First-principles data

We ran DFT-PBEsol on AgSc4Zr (space group P4/mmm) (on the lattice of MgSc4Zr) and found that its resistivity ρ at 300 K is 91 μΩ·cm.
We ran r2SCAN+U on HgMn(SeO4)2 (space group No. 12) and found that its Néel temperature is 3.1 K, its mean-field ordering temperature is 21 K, its paramagnetic Curie temperature θ_p is -21 K, its magnon band width is 2.3 meV and its maximum magnon velocity is 1.9 km s⁻¹.
When Ti2AlC MAX phase is calculated with r2SCAN+rVV10, the net magnetization is 0.0 μ_B/atom.
When AgCr(PO4)2 (space group No. 2) is calculated with r2SCAN+U (remark: may be too low, without LO-TO splitting), the max. phonon frequency is 1084 cm^-1.
We ran r2SCAN+rVV10 on DyInI3Br (space group No. 7) (remark: 4f moments left out) and found that its net magnetization is 0.0 μ_B/atom.
When Rb2HgGeO4 (space group No. 82) is calculated with DFT-r2SCAN, the m_h (∥ ab) is 6.9 m_e and the c-axis hole mass m_h,c is 25 m_e.
We ran DFT-r2SCAN on Ba4Au3Al (space group No. 25) and found that its ρλ figure of merit along the worst transport axis is 84.2 ×10⁻¹⁶ Ω m².
In experiments on LiCrMo2O8 (P-1), the ordered moment is 2.3 μB (for Cr, low-temperature neutron diffraction). When LiCrMo2O8 (space group No. 2) is calculated with r2SCAN+U, the site magnetic moment (max.) is 2.38 μB, the μ_0M is 0.00 T and the energy change from FM to the most stable non-FM ordering is -4 meV per magnetic atom.
We ran DFT-r2SCAN on Ca3Pt2Zn4 (space group No. 12) and found that its bare Drude plasma energy is 4.26 eV, its smallest principal value of unscreened ħω_p is 3.40 eV, its first (lowest) plasmon energy is 11.30 eV, its plasmonic FOM (−Re ε/Im ε) at 633 nm is 0.54, its solar absorptance α_s (opaque) is 35 % and its luminous transmittance of a 10 nm thick film is 34 %.
When monoclinic CBr4 (space group No. 15) is calculated with r2SCAN+D3(BJ), the computed E_g (direct) is 3.164 eV.
When TaGe2 (space group No. 139) is calculated with PET-OMat-S (machine-learned potential), the softest optical mode frequency at q = 0 (negative if unstable) is 144.5 cm^-1.
We ran r2SCAN with HSE06 band edges on Ce on Na's site in Na2BeB2O5 (space group C2/c) (in the growth that favours it most) and found that its formation energy at the VBM for charge state +3 is -6.82 eV, its formation energy at the VBM for charge state +2 is -6.17 eV, its formation energy at the VBM for charge state +1 is -1.67 eV, its formation energy at the VBM for charge state 0 is 3.31 eV, its formation energy at the VBM for charge state -1 is 9.57 eV and its formation energy at the VBM for charge state -2 is 16.07 eV.
When Zr5MoRu4 (space group P4/mmm) is calculated with DFT-r2SCAN, the Im ε_inter at ħω = 3 eV is 20 and the Im ε_inter at ħω = 5 eV is 13.
When SrCd(SO4)2 (space group P-3) is calculated with DFT-r2SCAN, the energy above the convex hull is 35 meV per atom, the cohesive energy per atom is 4.57 eV atom⁻¹ and the density is 3.96 g/cm³.
We ran DFT-r2SCAN on Fe2IrGe (space group No. 216) and found that its Fe 3d PDOS per atom integrated over occupied states is 6.8, its occupied Fe 3d band center relative to the Fermi level is -2.84 eV, its Ir 5d PDOS per atom integrated over occupied states is 8.2, its occupied Ir 5d band center relative to the Fermi level is -3.75 eV, its Ge 4s PDOS per atom integrated over occupied states is 1.4 and its occupied Ge 4s band center relative to the Fermi level is -10.54 eV.
We ran PET-OMAD-S (machine-learned potential) on PdAlTe4 (space group No. 12) ((001) in-plane biaxial strain of -2.4%, no out-of-plane cell relaxation) (remark: without LO-TO splitting) and found that its highest-frequency Γ mode without LO–TO splitting is 296 cm^-1.
We ran DFT-r2SCAN on CuCoPdS4 (space group No. 74) and found that its Im ε_inter at ħω = 3 eV is 13 and its Im ε_inter at ħω = 5 eV is 5.0.
We ran DFT-r2SCAN on CoGaSn (space group No. 12) (remark: metallic, and in good metals electrons carry most of the heat) and found that its K/G is 1.75, its v_l is 4.59 km s⁻¹, its transverse sound velocity is 2.61 km s⁻¹, its Debye sound velocity v_D is 2.90 km s⁻¹, its Debye temperature θ_D is 341 K and its minimum phonon thermal conductivity is 0.85 W/mK.
When Ti8ZnSb2 (space group No. 12) is calculated with DFT-r2SCAN, the net magnetization is 0.0 μ_B/atom.
We ran r2SCAN+rVV10 on silver(111) deposited on hafnium silicate (101) (zircon structure) (remark: this method failed a lab check: a work of adhesion's change between two substrates) and found that its work of separation is 0.96 J m-2, its work of adhesion (capped at twice the metal surface energy) is 0.96 J m-2 and its Young's contact angle is 103 degrees.
Experiment gives ZrAl2 (P63/mmc) a formation enthalpy of -40.8 kcal/mol (298 K). We ran OFR2 on C14 ZrAl2 and found that its E_f is -0.6 eV atom⁻¹.
We ran DFT-r2SCAN on Sr2NiZn2 (space group No. 12) and found that its ρλ figure of merit along the worst transport axis is 29.9 ×10⁻¹⁶ Ω m².
When FrPt2Se3 (space group R-3m) is calculated with r2SCAN+rVV10, the E_f is -0.7 eV atom⁻¹.
When Ir2CoNi (space group No. 12) (+1.5% [100] uniaxial strain, lateral dimensions fixed) is calculated with DFT-PBEsol, the net magnetization is 0.6 μ_B/atom.
We ran DD-RSH-CAM with spin-orbit coupling on Al2BiAs (space group No. 122) and found that its computed lowest direct band-to-band transition energy minus band gap in DD-RSH-CAM is 0.00 eV.
When CuAl2AsSe2 (space group I-4m2) (at 300 K) is calculated with DFT-r2SCAN, the cubic-to-harmonic force ratio in percent at classical thermal displacements is 19, the percent 4-phonon contribution to τ⁻¹ of heat-carrying phonons is 16 and the coherences' conductivity κ_C as a percentage of total lattice thermal conductivity is 1.
When CaRhIn (space group No. 62) is calculated with DFT-r2SCAN (remark: metallic, and in good metals electrons carry most of the heat), the Wiedemann–Franz estimate of κ_e at T = 300 K is 40 W/mK, the K/G is 3.16, the v_l is 4.10 km s⁻¹, the transverse sound velocity is 1.94 km s⁻¹, the Debye sound velocity v_D is 2.18 km s⁻¹, the Debye temperature θ_D is 232 K and the minimum phonon thermal conductivity is 0.57 W/mK.
When the point defect V(S) in WSeS (space group No. 187) (at the allowed chemical potentials that minimize its formation energy) is calculated with r2SCAN+rVV10 with HSE06 band edges, the formation energy at the VBM for charge state 0 is 2.28 eV, the formation energy at the VBM for charge state -1 is 3.24 eV and the formation energy at the VBM for charge state -2 is 4.95 eV.
When CaYSe2 (space group R-3m) (+4.5% biaxial strain in the (0001) plane) is calculated with DFT-PBEsol, the reflectance at 589 nm is 9.234 %, the real refractive index (589 nm) is 1.698, the extinction coefficient κ (λ = 589 nm) is 0.451, the real refractive index (193 nm) is 1.968 and the extinction coefficient κ (λ = 193 nm) is 2.038.
When the 121Sb Mössbauer effect in Sr2PdPt4Sb3 (space group No. 115) is calculated with DFT-r2SCAN, the ⟨δ⟩ relative to InSb is 1.60 mm/s.
When Co5NiB2 (space group C2) is calculated with DFT-HSE06, the net magnetization is 1.1 μ_B/atom.
When Sn substituting for Co in Mn2CoAl (space group F-43m) (1 in 8) is calculated with DFT-r2SCAN (remark: doubtful: the run may have ended in a false, metastable or unconverged electronic or spin state), the cell length a is 6.030 angstrom, the average distance from the dopant site to its 8 nearest neighbors is 2.778 angstrom and the ΔV_atom/V_atom is 6.294 %.